First-principles data

Ca₂Ge₂Ir (C2/m, #12) by r²SCAN → electronic DOS at the Fermi energy 0.35 per eV per atom
InY₃ (Pm-3m, #221) by r²SCAN → nearest-neighbour Y–In distance 3.45 Å, first-neighbor distance r(Y–Y) 3.45 Å
CdZnS2 (I-42d), (102) surface, ending in S over Cd2Zn2S2, from the bulk band edges by HSE06 → valence band maximum below the vacuum level 6.71 eV
FePt₂Zr₅ (Pbam, #55), (100) surface, t_film = 10.7 Å by PBEsol → E_vac − EF 3.26 eV
C₉H₉NO₄ (P-1, #2) by r2SCAN+rVV10 → modulus of rigidity 5.5 GPa, Young's modulus 14.3 GPa, negative ratio of transverse to axial strain 0.31, D_calc 1.55 g/cm3, inverse volume compressibility 11.5 GPa, universal elastic anisotropy index 3.3
NaNi(SO₄)F·2H₂O (P2₁/m, #11) by r2SCAN+U → highest spin moment in any atom-centred sphere 1.73 μ_B, average spin splitting in the highest 1 eV of occupied states 0.015 eV, avg. spin splitting (CBM to CBM + 1 eV) 0.003 eV, total energy of the lowest non-AM ordering minus that of the lowest AM ordering -0.1 meV per magnetic atom
MnN (I4/mmm), -1% biaxial strain in the (100) plane by r²SCAN → electronic DOS in a window of about ±0.4 eV centered on the Fermi energy 0.299 states/eV per atom, largest atomic spin magnetic moment 3.398 μ_B, strain-induced change in total energy 2.683 meV atom⁻¹, mean in-plane normal stress in the tension-positive convention -4.943 GPa; vs experimental value: unstrained MnN (theta-MnN, tetragonally distorted NaCl type, I4/mmm): ordered moment 3.3 μB (for Mn, 300 K, neutron powder diffraction)
As₂Be₃ (I-42d, #122) by HSE06 → computed Eg 1.11 eV
a-Hf₀.₆₄Si₀.₂Zr₀.₁₆O₁.₆₆N₀.₂₃ by r2SCAN+rVV10 (remark: a learned potential made the glass) → amorphous limit of thermal conductivity (Cahill–Pohl) at 300 K 0.93 W/m-K, κ_min (Cahill-Pohl, high-T limit) 1.0 W/m-K, longitudinal sound velocity 4.84 km/s, transverse sound velocity 2.57 km/s
O₆Sr₃Te (R-3, #148) by r²SCAN → modulus of rigidity 37.2 GPa, Young's modulus 98.9 GPa, negative ratio of transverse to axial strain 0.33, D_calc 4.98 g/cm3, inverse volume compressibility 96.9 GPa, universal elastic anisotropy index 0.26
AuCsN₁₂ (C2/c, #15) by r²SCAN → mean Bader basin volume V_Bader of Cs 36.5 Å³, mean Bader basin volume V_Bader of Au 22.3 Å³, mean Bader basin volume V_Bader of N 15.0 Å³
Ag₅Ca₁₂Mg (Immm, #71) by r²SCAN → elastic stiffness constant C44 10.4 GPa, elastic stiffness constant C55 15.1 GPa, elastic stiffness constant C66 12.8 GPa